First-principles data

Formula & Symmetry & Case & Functional & Result & experiment \\
\hline
Lu3YMg2B4 & P-3m1 & element: Y & PBEsol, harmonic & edge ratio ν_high/ν_low of the lowest-frequency vibrational band gap calculated with PBEsol (1 if no gap opens) 1.66; PBEsol zero-point energy 55.5 meV atom⁻¹; PBEsol vibrational entropy S_vib at 298 K 260 J/(mol K); phonon band centre of the Y sublattice (DFT-PBEsol) 101 cm^-1; yttrium mean force constant ⟨F⟩ calculated with PBEsol 65 N/m & - \\
B2 AgMg & Pm3̄m & - & PBEsol, harmonic & edge ratio ν_high/ν_low of the lowest-frequency vibrational band gap calculated with PBEsol (1 if no gap opens) 1.89; PBEsol zero-point energy 28.0 meV atom⁻¹; PBEsol vibrational entropy S_vib at 298 K 75.6 J/(mol K); harmonic lattice specific heat at 298 K computed with the PBEsol functional 47.2 J/(mol K) & heat capacity = 48.8 J/(mol K) (290 to 373 K) \\
orthorhombic Ga₂K & Imma & - & PBEsol, harmonic & edge ratio ν_high/ν_low of the lowest-frequency vibrational band gap calculated with PBEsol (1 if no gap opens) 1; PBEsol zero-point energy 21.3 meV atom⁻¹; PBEsol vibrational entropy S_vib at 298 K 126.0 J/(mol K) & - \\
cubic Cu₄MgSc & F4̄3m & - & PBEsol, harmonic & edge ratio ν_high/ν_low of the lowest-frequency vibrational band gap calculated with PBEsol (1 if no gap opens) 1; PBEsol zero-point energy 32.9 meV atom⁻¹; PBEsol vibrational entropy S_vib at 298 K 187.8 J/(mol K) & - \\
ZrSi2-type HfGe₂ & - & element: Ge & PBEsol, harmonic & edge ratio ν_high/ν_low of the lowest-frequency vibrational band gap calculated with PBEsol (1 if no gap opens) 1; PBEsol zero-point energy 28.7 meV atom⁻¹; PBEsol vibrational entropy S_vib at 298 K 103.5 J/(mol K); harmonic lattice specific heat at 298 K computed with the PBEsol functional 71.1 J/(mol K); phonon band centre of the Ge sublattice (DFT-PBEsol) 171 cm^-1; 1D u_rms (Ge, 298 K, PBEsol) 0.074 Å & - \\
SmCd2 & P6/mmm & - & PBEsol, harmonic & edge ratio ν_high/ν_low of the lowest-frequency vibrational band gap calculated with PBEsol (1 if no gap opens) 1; PBEsol zero-point energy 17.5 meV atom⁻¹; PBEsol vibrational entropy S_vib at 298 K 139.8 J/(mol K) & - \\
monoclinic ordered Cs₀.₅Rb₀.₅PH₂ & Pm & element: Rb & PBEsol, harmonic & edge ratio ν_high/ν_low of the lowest-frequency vibrational band gap calculated with PBEsol (1 if no gap opens) 1.22; PBEsol zero-point energy 104.8 meV atom⁻¹; PBEsol vibrational entropy S_vib at 298 K 131.6 J/(mol K); harmonic lattice specific heat at 298 K computed with the PBEsol functional 72.4 J/(mol K); phonon band centre of the Rb sublattice (DFT-PBEsol) 53 cm^-1; 1D u_rms (Rb, 298 K, PBEsol) 0.219 Å & - \\
orthorhombic CdLaCsTe₃ & Cmcm & element: Cs & PBEsol, harmonic & edge ratio ν_high/ν_low of the lowest-frequency vibrational band gap calculated with PBEsol (1 if no gap opens) 1; PBEsol zero-point energy 15.8 meV atom⁻¹; PBEsol vibrational entropy S_vib at 298 K 304.8 J/(mol K); phonon band centre of the Cs sublattice (DFT-PBEsol) 47 cm^-1; cesium mean force constant ⟨F⟩ calculated with PBEsol 19 N/m & - \\
monoclinic LaCN₂I & P2₁/m & - & PBEsol, harmonic & edge ratio ν_high/ν_low of the lowest-frequency vibrational band gap calculated with PBEsol (1 if no gap opens) 1.54; PBEsol zero-point energy 79.1 meV atom⁻¹; PBEsol vibrational entropy S_vib at 298 K 137.5 J/(mol K); harmonic lattice specific heat at 298 K computed with the PBEsol functional 94.5 J/(mol K) & - \\
O3-CoLiO₂ & - & element: Li & PBEsol, harmonic & edge ratio ν_high/ν_low of the lowest-frequency vibrational band gap calculated with PBEsol (1 if no gap opens) 1; PBEsol zero-point energy 76.3 meV atom⁻¹; PBEsol vibrational entropy S_vib at 298 K 54.0 J/(mol K); harmonic lattice specific heat at 298 K computed with the PBEsol functional 72.0 J/(mol K); phonon band centre of the Li sublattice (DFT-PBEsol) 339 cm^-1; 1D u_rms (Li, 298 K, PBEsol) 0.111 Å & standard entropy = 52.44 J/(mol K) (298.15 K, adiabatic calorimetry), heat capacity = 71.56 J/(mol K) (298.15 K, adiabatic calorimetry) \\
Rb2P2S6 & Immm & element: Rb & PBEsol, harmonic & edge ratio ν_high/ν_low of the lowest-frequency vibrational band gap calculated with PBEsol (1 if no gap opens) 1.11; PBEsol zero-point energy 41.2 meV atom⁻¹; PBEsol vibrational entropy S_vib at 298 K 357 J/(mol K); harmonic lattice specific heat at 298 K computed with the PBEsol functional 218 J/(mol K); phonon band centre of the Rb sublattice (DFT-PBEsol) 60 cm^-1 & - \\
monoclinic KSiHS & P2₁/m & - & PBEsol, harmonic & edge ratio ν_high/ν_low of the lowest-frequency vibrational band gap calculated with PBEsol (1 if no gap opens) 1.43; PBEsol zero-point energy 78.7 meV atom⁻¹; PBEsol vibrational entropy S_vib at 298 K 106.0 J/(mol K) & - \\
rock-salt NbC & - & element: Nb & PBEsol, harmonic & edge ratio ν_high/ν_low of the lowest-frequency vibrational band gap calculated with PBEsol (1 if no gap opens) 2.23; PBEsol zero-point energy 72.1 meV atom⁻¹; PBEsol vibrational entropy S_vib at 298 K 34.8 J/(mol K); harmonic lattice specific heat at 298 K computed with the PBEsol functional 36.6 J/(mol K); phonon band centre of the Nb sublattice (DFT-PBEsol) 195 cm^-1; 1D u_rms (Nb, 298 K, PBEsol) 0.051 Å & standard entropy = 35.4 J/(mol K) (298 K), heat capacity = 36.8 J/(mol K) (B1) \\
rhombohedral Ti₇C & R3m & - & PBEsol, harmonic & edge ratio ν_high/ν_low of the lowest-frequency vibrational band gap calculated with PBEsol (1 if no gap opens) 1.1; PBEsol zero-point energy 48.4 meV atom⁻¹; PBEsol vibrational entropy S_vib at 298 K 203.2 J/(mol K) & - \\
delafossite CuLaO₂ & - & element: Cu & PBEsol, harmonic & edge ratio ν_high/ν_low of the lowest-frequency vibrational band gap calculated with PBEsol (1 if no gap opens) 1.03; PBEsol zero-point energy 49.8 meV atom⁻¹; PBEsol vibrational entropy S_vib at 298 K 111.6 J/(mol K); harmonic lattice specific heat at 298 K computed with the PBEsol functional 84.0 J/(mol K); phonon band centre of the Cu sublattice (DFT-PBEsol) 159 cm^-1; 1D u_rms (Cu, 298 K, PBEsol) 0.122 Å & - \\
cubic AlBeIrLi & F4̄3m & element: Be & PBEsol, harmonic & edge ratio ν_high/ν_low of the lowest-frequency vibrational band gap calculated with PBEsol (1 if no gap opens) 1.6; PBEsol zero-point energy 54.3 meV atom⁻¹; PBEsol vibrational entropy S_vib at 298 K 92.4 J/(mol K); phonon band centre of the Be sublattice (DFT-PBEsol) 330 cm^-1; beryllium mean force constant ⟨F⟩ calculated with PBEsol 60 N/m; 1D u_rms (Be, 0 K, PBEsol) 0.0775 Å & - \\